CH5FO4PSc (No. 19)
functional: r²SCAN+rVV10 shifted to the HSE06 gap
refractive index for 589 nm light polarised parallel to the a-axis: 1.60
nb(589 nm): 1.60
nc(589 nm): 1.61

Mn0.25Fe0.75B4 (No. 58), substitutionally disordered alloy
functional: r2SCAN
⟨dNN(Fe–B)⟩: 2.14 angstrom
⟨dNN(Mn–B)⟩: 2.14 angstrom

Cd3PbS2Te2 (No. 6)
functional: PBEsol
ΔHf: -0.34 eV per atom

MnFeV4O12 (C2)
functional: r²SCAN+U and HSE06
remark: signs depend on the cell's orientation
piezoelectric matrix element d34 (strain-charge form): -4.0 pC/N
piezoelectric matrix element d36 (strain-charge form): 6.9 pC/N

lithium strontium chromium selenide Li2SrCr2Se5 (No. 12)
functional: r2SCAN
mean atomic volume: 21.0 A^3/atom

ordered MgSnP1.5Sb0.5 (No. 5)
functional: MACE-MPA-0 (machine-learned potential)
GH: 19.47 GPa
E_Hill: 52.59 GPa
Poisson's ratio (Voigt–Reuss–Hill average): 0.351
vL (polycrystal): 4.713 km/s
vt (polycrystal): 2.261 km/s
θD^el: 251.4 K

zirconium tantalum sulfide ZrTa2S6 (No. 162)
functional: r²SCAN+rVV10
signed spin polarisation of the current (majority +, minority −): 0.00 %
√⟨v_F²⟩: 4.83 10⁵ m/s
ωp,min over all directions: 1.29 eV
ρ0λ: 19.5 10⁻¹⁶ Ω m²
resistivity–mean free path product along the most favorable axis: 13.7 10⁻¹⁶ Ω m²
resistivity scaling figure of merit ρ0 × λ (worst axis): 135.9 10⁻¹⁶ Ω m²

intermetallic W2Mo9 (No. 12)
functional: r2SCAN
reflectivity for light of wavelength 450 nm: 60 %
reflectivity for light of wavelength 550 nm: 58 %
reflectivity for light of wavelength 633 nm: 59 %
reflectivity for light of wavelength 650 nm: 58 %

iron silicide FeSi2 (No. 136), on the lattice of FeGe2
functional: HSE06
computed energy band gap: 1.01 eV
observed: unstrained FeSi2 (beta (orthorhombic), Cmce): band gap 0.81 eV (single crystal, 70 K, optical transmission)

zirconium molybdenum oxide ZrMo2O8 (No. 12), interstitial H atom
functional: DD-RSH-CAM
remark: further charges may be stable
photoluminescence linewidth at 300 K for recombination of a valence-band hole with the defect in charge state 0: 0.86 eV

potassium neptunium vanadium sulfide K2Np2VS6 (No. 12)
functional: r²SCAN+rVV10
Np-projected spin moment magnitude from a calculation with spin-orbit coupling: 2.92 Bohr magnetons
V-projected spin moment magnitude from a calculation with spin-orbit coupling: 2.23 Bohr magnetons
total spin moment (SOC included): 8.73 μB per formula unit

intermetallic MgRh3In3 (No. 166)
functional: r2SCAN
real permittivity ε′ at 633 nm: -8.1
ε″(633 nm): 19

cubic FeSe2
functional: HSE06
computed energy band gap: 1.58 eV
observed: FeSe2 (Pnnm): band gap 0.9 eV

intermetallic La4Ag2MgGa (No. 166)
functional: PET-OMat-S (machine-learned potential)
ΔHf: -0.30 eV per atom

SnP2S6 (No. 146)
functional: r²SCAN+rVV10 and r²SCAN
most intense Raman peak: 262 cm-1
area fraction of the most intense Raman line in per cent: 63
Raman efficiency of the strongest peak: 5300 ×10⁻⁹ per cm per sr
total Raman efficiency S_tot: 8300 ×10⁻⁹ per cm per sr
average electronic contribution to the dielectric constant: 6.22
observed: electronic permittivity 4.551 (single crystal, along c, constant term A)

C15 Laves phase BaPd2, (111) face, terminated by half a plane of Pd, with Ba beneath
functional: r2SCAN
direction-averaged surface stress (tensile positive): 2.0 N/m

ordered Cd0.2Zn0.8S0.2Te0.8 (No. 82)
functional: r2SCAN
lowest zone-center optical phonon frequency (negative if imaginary): 58.23 cm-1
average ε∞: 7.505
directionally averaged long-wavelength refractive index: 2.740

mercury manganese selenide Hg4MnSe5 (No. 82)
functional: r²SCAN+rVV10
ΔHf: -0.36 eV per atom

zirconium nitride ZrN (No. 189), +1.2% biaxial strain in the (0001) plane
functional: PBEsol
mean atomic volume: 13.1 A^3/atom
observed: unstrained ZrN (Fm-3m): volume 11.99 Å³/atom (diffraction)

intermetallic MgZrAg2 (No. 225)
functional: r2SCAN
modulus of rigidity (G): 37.1 GPa
Young's modulus (Y): 99.0 GPa
Poisson's coefficient ν: 0.34
crystallographic density Dx: 7.26 g/cm³
hydrostatic bulk modulus: 100 GPa
universal anisotropy index (5G_V/GR + KV/KR − 6): 1.7

CuBO2 (No. 122), interstitial H atom, in the growth that favours it most
functional: r²SCAN with HSE06 band edges
formation energy (charge +1, Fermi level at VBM): 0.98 eV
formation energy (charge 0, Fermi level at VBM): 2.44 eV
formation energy (charge -1, Fermi level at VBM): 4.63 eV

orthorhombic Cr2Mo3O12 (No. 60)
functional: r²SCAN+U
crystallographic density Dx: 3.55 g/cm³
E_compound − E_competing phases: -21 meV atom⁻¹

monoclinic InSe (No. 12)
functional: r²SCAN+D3(BJ)
ΔE relative to R3m: 18.49 meV atom⁻¹

La2AgP2O (C2/m), (40-3) surface, ending in P over O
functional: r2SCAN
E_surf: 0.74 J m⁻²

barium nickel copper arsenide Ba2NiCuAs2 (No. 187)
functional: r2SCAN
5d-projected local density of states at the Fermi level per eV per barium atom: 0.16
3d-projected local density of states at the Fermi level per eV per nickel atom: 1.15
3d-projected local density of states at the Fermi level per eV per copper atom: 0.13
4s-projected local density of states at the Fermi level per eV per arsenic atom: 0.010
4p-projected local density of states at the Fermi level per eV per arsenic atom: 0.39

B2 RhAl, dilute Cu impurity
functional: r2SCAN
remark: it replaces Al; with a chemical potential of -2.33 eV for the replaced atom
ΔH_sol (elemental solute reference): -0.92 eV

Cu2(AsO4)Cl (No. 11), at 300 K
functional: r2SCAN
frequency at which the normalised accumulated lattice thermal conductivity for 100 nm crystallites reaches 50%: 66 cm-1
frequency at which the normalised accumulated lattice thermal conductivity for 100 nm crystallites reaches 90%: 202 cm-1

Pu4BiPb3 (Pm-3m)
functional: PET-OMat-S (machine-learned potential)
remark: not the ground state
ΔHf: 0.00 eV per atom

strontium cadmium oxide Sr2CdO3 (No. 164)
functional: DD-RSH-CAM
computed energy band gap: 4.58 eV

Mn (Im-3m)
functional: r2SCAN
mean atomic volume: 14.9 A^3/atom
observed: Mn (I-43m): volume 12.20 Å³/atom (diffraction)

Sc3SBr7 (No. 156)
functional: r²SCAN+rVV10
ΔHf: -1.97 eV per atom

ordered HfSe1.5S0.5 (No. 164)
functional: HSE06 + spin-orbit coupling
intrinsic electrical conductivity in the a direction divided by the relaxation time at 600 K: 0.00032 ×10¹⁸ per Ω m s
intrinsic electrical conductivity in the a direction divided by the relaxation time at 900 K: 0.020 ×10¹⁸ per Ω m s
undoped electrical conductivity over relaxation time along the c axis at 600 K: 0.00011 ×10¹⁸ per Ω m s
undoped electrical conductivity over relaxation time along the c axis at 900 K: 0.0069 ×10¹⁸ per Ω m s